DFT (r2SCAN) predicts that HfZrRu (I4mm, #107) has an energy above hull of 104 meV/atom, a cohesive energy of 6.59 eV/atom, a states at Fermi level of 0.91 per eV per atom, an unenhanced Sommerfeld coefficient of 6.48 mJ/(mol K²), a density of 10.94 g/cm³ and a formation energy with spin-orbit coupling of -0.477 eV/atom.

r²SCAN+rVV10 gives melt-quenched amorphous (La₂O₃)₀.₄₂₁(SiO₂)₀.₄₁₃(Al₂O₃)₀.₁₆₇ (remark: a learned potential made the glass) a vibrational entropy at 300 K of 2.45 k_B per atom and a zero-point energy of 73.7 meV/atom.

PBEsol+DMFT predicts that 1T-Nb₂CS₂ has an electronic heat capacity coefficient γ of 3.450 mJ/(mol K²).

DFT (r2SCAN) predicts that iron monoaluminide (FeAl) (P2₁/m, #11) has an energy above hull of 24 meV/atom, a cohesive energy of 4.35 eV/atom, a states at Fermi level of 0.53 per eV per atom, an unenhanced Sommerfeld coefficient of 2.50 mJ/(mol K²) and a density of 5.41 g/cm³. Measurements on FeAl (Pm-3m) find a density of 5.56 g/cm³.

DFT (r2SCAN) gives CeMn₂B₆ (Immm, #71) an energy above hull of 0.0 meV/atom, a cohesive energy of 5.88 eV/atom, a states at Fermi level of 0.35 per eV per atom, an unenhanced Sommerfeld coefficient of 7.38 mJ/(mol K²) and a density of 6.29 g/cm³.

PBEsol+DMFT gives Pd₃NiZn₂ (P4/mmm, #123) an electronic heat capacity coefficient γ of 21.942 mJ/(mol K²).

DFT (r2SCAN) gives Y₂NiCu (Amm2, #38) an energy above hull of 5 meV/atom, a cohesive energy of 4.51 eV/atom, a states at Fermi level of 0.62 per eV per atom, an unenhanced Sommerfeld coefficient of 5.80 mJ/(mol K²) and a density of 6.00 g/cm³.

DFT (r2SCAN) gives CaRhIrSn2 (P4/nmm) an energy above hull of 11 meV/atom, a cohesive energy of 4.83 eV/atom, a states at Fermi level of 0.44 per eV per atom, an unenhanced Sommerfeld coefficient of 5.15 mJ/(mol K²), a density of 8.87 g/cm³ and a formation energy with spin-orbit coupling of -0.585 eV/atom.

PBEsol+DMFT gives Ba2PtNi3 (R-3m) (-2% uniaxial strain along [0001]) an electronic heat capacity coefficient γ of 8.130 mJ/(mol K²).

PBEsol+DMFT gives vanadium metal (V) (P6₃/mmc, #194) an electronic heat capacity coefficient γ of 5.379 mJ/(mol K²). Experiment gives V (bcc, Im-3m) a Sommerfeld coefficient of 9.8 mJ/(mol K²).

PBEsol+DMFT predicts that a (100)-oriented surface of NbW₄Mo (C2/m, #12) (3.9 Å slab) has an electronic heat capacity coefficient γ of 14.424 mJ/(mol K²).

DFT (r2SCAN) gives half-Heusler MgCuBi (F-43m) a vibrational entropy (50 K) of 15.9 J/(mol K), a vibrational entropy (100 K) of 45.0 J/(mol K), a vibrational entropy (200 K) of 88.5 J/(mol K), a vibrational entropy (298 K) of 116.7 J/(mol K), a vibrational entropy (600 K) of 167.7 J/(mol K) and a vibrational entropy (1000 K) of 205.8 J/(mol K).

r²SCAN+rVV10 gives La₃C₂Br₃ (C222₁, #20) an energy above hull of 0.0 meV/atom, a cohesive energy of 5.58 eV/atom, a states at Fermi level of 0.12 per eV per atom, an unenhanced Sommerfeld coefficient of 2.24 mJ/(mol K²) and a density of 5.34 g/cm³.

DFT (r2SCAN) gives VRh₂Ir (Ama2, #40) an energy above hull of 0.0 meV/atom, a cohesive energy of 6.15 eV/atom, a states at Fermi level of 0.49 per eV per atom, an unenhanced Sommerfeld coefficient of 4.60 mJ/(mol K²), a density of 13.77 g/cm³ and a formation energy with spin-orbit coupling of -0.476 eV/atom.

r²SCAN, harmonic predicts that molybdic anhydride (MoO₃) (I23, #197) has a ratio of the lowest phonon gap's upper edge to its lower (1 if there is no gap) by r2SCAN of 1.07, a zero-point energy by r2SCAN of 76.2 meV per atom and a vibrational entropy at 298 K by r2SCAN of 72.8 J/(mol K). Measurements on MoO3 (Pnma) find a standard entropy of 18.68 cal/(mol K) (298 K).

PBEsol+DMFT at 600 K with a fixed double counting gives Ti6PtZn (Pm-3) a magnetic ions' share of the states at the poorer edge of the gap by DMFT, taken as 0 if there is no gap or a wide band sets it of 0.00 % and an electronic heat capacity coefficient by DMFT of 33.20 mJ/(mol K²).

DFT (r2SCAN) gives La₃Ni₂Ga₄ (C2/m, #12) an energy above hull of 86 meV/atom, a cohesive energy of 4.20 eV/atom, a states at Fermi level of 0.67 per eV per atom, an unenhanced Sommerfeld coefficient of 14.13 mJ/(mol K²) and a density of 6.89 g/cm³.

DFT (r2SCAN) predicts that CeOsSi (P4/nmm) has an energy above hull of 19 meV/atom, a cohesive energy of 6.29 eV/atom, a states at Fermi level of 0.94 per eV per atom, an unenhanced Sommerfeld coefficient of 6.69 mJ/(mol K²), a density of 9.71 g/cm³ and a formation energy with spin-orbit coupling of -0.695 eV/atom.

DFT (r2SCAN) predicts that Sr₃Au₂Al₇ (R3̄m, #166) has an energy above hull of 61 meV/atom, a cohesive energy of 3.55 eV/atom, a states at Fermi level of 0.42 per eV per atom, an unenhanced Sommerfeld coefficient of 11.9 mJ/(mol K²), a density of 5.39 g/cm³ and a formation energy with spin-orbit coupling of -0.445 eV/atom.

DFT (r2SCAN) predicts that B-diniobium pentoxide (Nb2O5) (C2/c, #15) has a vibrational entropy (50 K) of 5.6 J/(mol K), a vibrational entropy (100 K) of 25.9 J/(mol K), a vibrational entropy (200 K) of 77.7 J/(mol K), a vibrational entropy (298 K) of 124.6 J/(mol K), a vibrational entropy (600 K) of 227.5 J/(mol K) and a vibrational entropy (1000 K) of 311.5 J/(mol K). As measured, Nb2O5 (phase not stated) has a standard entropy of 137.3 J/(mol K) (powder, 298.15 K).

DFT (r2SCAN) predicts that ScCrC₂ (P6₃/mmc, #194) has an energy above hull of 1 meV/atom, a cohesive energy of 6.07 eV/atom, a states at Fermi level of 0.37 per eV per atom, an unenhanced Sommerfeld coefficient of 3.48 mJ/(mol K²) and a density of 4.83 g/cm³.

DFT (r2SCAN) gives FeB-type YPt an isochoric heat capacity (50 K) of 23.8 J/(mol K), an isochoric heat capacity (100 K) of 39.8 J/(mol K), an isochoric heat capacity (200 K) of 47.0 J/(mol K), an isochoric heat capacity (298 K) of 48.6 J/(mol K), an isochoric heat capacity (600 K) of 49.6 J/(mol K) and an isochoric heat capacity (1000 K) of 49.8 J/(mol K).

PBEsol+DMFT predicts that the (100) surface of FeCo8 (I4/mmm) (7.4 Å film) has an electronic heat capacity coefficient γ of 168.03 mJ/(mol K²).

DFT (PBEsol) predicts that AuAg (Pmmn, #59) has a lowest optical phonon at the zone centre (negative if imaginary) of 53.81 cm⁻¹, a mean linear thermal expansion coefficient at 300 K of 15.45 10⁻⁶/K, a mean Grüneisen parameter at 300 K of 2.771, a heat capacity at constant pressure at 300 K of 51.08 J/(mol K) and an entropy at 298.15 K of 88.86 J/(mol K). Experimentally, Au0.5Ag0.5 (alloy, Fm-3m) has a linear thermal expansion coefficient of 16.4 10⁻⁶/K (273 to 373 K, weighing in water at several temperatures).